Simulation summary

* orthorhombic TiNaCsO$_3$ (Cmcm): r2SCAN phonon cutoff frequency 847 cm^-1, highest zone-center longitudinal optical phonon frequency 847 cm^-1, average phonon frequency ⟨ω⟩ 301 cm^-1, Θ$_D$ from the first moment of the phonon DOS 578 K, width of the largest phonon bandgap 111 cm^-1, zero-point energy 56.0 meV/atom
* trigonal Cd$_5$CaAs$_4$ (P$\bar{3}$m1), on the lattice of CaMg5As4: HSE06 (remark: doubtful) computed electronic band gap 0.27 eV
* rhombohedral iron(III) fluoride, at 300 K: r2SCAN+U wavenumber below which vibrational modes carry 50% of the heat current 83 cm^-1, wavenumber below which vibrational modes carry 90% of the heat current 300 cm^-1
* Ta2N3F (P21), (30-2) surface: r2SCAN surface energy γ 1.11 J/m^2
* monoclinic RhGe (rhodium germanide) (P2$_1$/c): r2SCAN ΔH$_f$ -0.49 eV per atom [expt.: RhGe (Pnma): formation enthalpy = -113.8 kJ/mol (direct synthesis calorimetry)]
* 1T-palladium diselenide (P$\bar{3}$m1), at 15 GPa: PBEsol mean atomic volume 16.8 Å³/atom [expt.: PdSe2 (Pbca) at ambient pressure: volume = 21.20 Å³/atom (diffraction)]
* tetragonal TlMn$_2$AgTe$_4$ (I$\bar{4}$2m): HSE06 mean atomic volume 33.7 Å³/atom
* tetragonal AlGaAg$_2$Se$_4$ (I$\bar{4}$), holes: r2SCAN with spin–orbit coupling peak relaxation-time-normalized power factor at 300 K 16 ×10¹⁰ W/(m K² s), peak relaxation-time-normalized power factor at 600 K 35 ×10¹⁰ W/(m K² s), peak relaxation-time-normalized power factor at 900 K 47 ×10¹⁰ W/(m K² s)
* hexagonal VZr$_3$Ta$_2$N$_6$ (P$\bar{6}$m2): r2SCAN ρ$_{ph}$(300 K) in the ab plane 75.91 uOhm cm, e-ph resistivity at 300 K (I ∥ c) 118.4 uOhm cm, EPC constant λ 0.584, electron MFP at 300 K 2.742 nm
* monoclinic InSiTe$_3$ (C2/m), V$_{In}$: r2SCAN+rVV10 with HSE06 band edges (remark: further charges may be stable) ZPL energy for hole capture by the 0 charge state 0.58 eV, relaxation energy for hole capture in charge state 0 0.27 eV, ⟨ħω⟩ (h⁺ capture, initial q = 0) 14 meV, Huang–Rhys factor (lower bound) for hole capture in the 0 charge state 19.4, classical activation barrier to radiationless hole capture at a centre of charge 0 0.09 eV, photoluminescence peak energy for radiative recombination of a valence-band hole with the defect in charge state 0 0.31 eV
* (111)-oriented fcc iron surface (Fm$\bar{3}$m), top layer Fe, then Fe: r2SCAN workfunction 4.80 eV [expt.: Fe (γ, Fm-3m): work function = 4.68 eV (flagged relatively uncertain, photoemission)]
* monoclinic TiFeTe$_3$ (P2$_1$/m): r2SCAN+rVV10 shear modulus G 14.9 GPa, Young's modulus 37.3 GPa, Poisson's coefficient ν 0.25, mass density 5.96 g/cm³, bulk modulus under hydrostatic loading 24.0 GPa, elastic anisotropy index Aᵁ 1.3